Calculated properties

[PBEsol] tetragonal InBN2 (P-4m2): Debye temperature from elastic constants = 648.9 K
[PBEsol] GaAlSb2 (R-3m): Debye temperature from elastic constants = 202.2 K
[r2SCAN] trigonal Hf2CO (P-3m1): Debye temperature from elastic constants = 447.8 K
[PBEsol] trigonal MgHgZnTe3 (P3m1): Debye temperature from elastic constants = 168.3 K
[MACE-MPA-0 (machine-learned potential)] cubic sodium antimonate (Pm-3m): Debye temperature from elastic constants = 626.2 K
[PET-MAD-S 1.6 (machine-learned potential)] monoclinic AlGaNP (Pm), superlattice, 1/1 stacking: Debye temperature from elastic constants = 546.6 K
[PBEsol] tetragonal TiRu2Ta (P4/mmm): Debye temperature from elastic constants = 352.7 K
[PBEsol] fluorite-type lutetium dihydride: Debye temperature from elastic constants = 396.0 K [lab value: Debye temperature = 361 K]
[PBEsol] trigonal ZrNbN (P3m1): Debye temperature from elastic constants = 491.4 K
[PBEsol] trigonal NiCuGa (P3m1): Debye temperature from elastic constants = 334.1 K
[PBEsol] hexagonal Mg3Be (P63/mmc): Debye temperature from elastic constants = 466.3 K
[PBEsol] cubic Na4ClF3 (Pm-3m): Debye temperature from elastic constants = 406.2 K
[PBEsol] tetragonal GaBP2 (P-4m2), -1% (001) biaxial strain: Debye temperature from elastic constants = 615.0 K
[PBEsol] Ru2RhPt (I4/mmm): Debye temperature from elastic constants = 493.5 K
[rev-vdW-DF2] hexagonal KSnP (P63mc): Debye temperature from elastic constants = 247.7 K
[PBEsol] tetragonal RuNiSi2 (P4/mmm): Debye temperature from elastic constants = 477.9 K
[PBEsol] rhombohedral ordered Si0.5Ge0.5 (R-3m): Debye temperature from elastic constants = 450.3 K
[PBEsol] B3N2P (I-4m2): Debye temperature from elastic constants = 1449 K
[PBEsol] α-MoB2 (P6/mmm), at 5 GPa: Debye temperature from elastic constants = 781.8 K [lab value: MoB2 (phase not stated) at ambient pressure: Debye temperature = 534 K (calorimetric, low-temperature heat capacity)]
[r2SCAN] trigonal PdCuSn2 (P-3m1): Debye temperature from elastic constants = 249.3 K
[PBE] WMo2 (I4/mmm): Debye temperature from elastic constants = 415.5 K
[PBEsol] trigonal AuAg2In (P3m1): Debye temperature from elastic constants = 181.9 K
[PBEsol] tetragonal ordered In0.75Al0.25P (P-4m2): Debye temperature from elastic constants = 329.2 K
[PBEsol] L10 TiGa: Debye temperature from elastic constants = 459.2 K
[PBEsol] β-lithium nitride (P63/mmc): Debye temperature from elastic constants = 860.4 K [lab value: Li3N (alpha, hexagonal, P6/mmm): Debye temperature = 670 K (single crystal, calorimetric, heat-pulse relaxation calorimetry)]
[MACE-MPA-0 (machine-learned potential)] triclinic Ga6AlInO12 (P1): Debye temperature from elastic constants = 459.9 K
[PET-OMAD-S (machine-learned potential)] orthorhombic BaAl4 (Fmmm): Debye temperature from elastic constants = 316.9 K
[PBEsol] trigonal AlBP2 (P3m1): Debye temperature from elastic constants = 686.3 K
[PBEsol] tetragonal ordered Sc0.5In0.5N (P-4m2): Debye temperature from elastic constants = 394.5 K
[PBEsol] CaF2-type AuGa2, using the PtGa2 cell parameters: Debye temperature from elastic constants = 168.2 K [lab value: unstrained AuGa2 (fluorite, Fm-3m): Debye temperature = 196 K]
[PBEsol] trigonal PdAuInSb (P3m1): Debye temperature from elastic constants = 203.2 K
[PBEsol] D022 titanium trialuminide: Debye temperature from elastic constants = 680.0 K [lab value: Debye temperature = 681 K (single crystal, 295 K, from elastic constants, ultrasonic velocities)]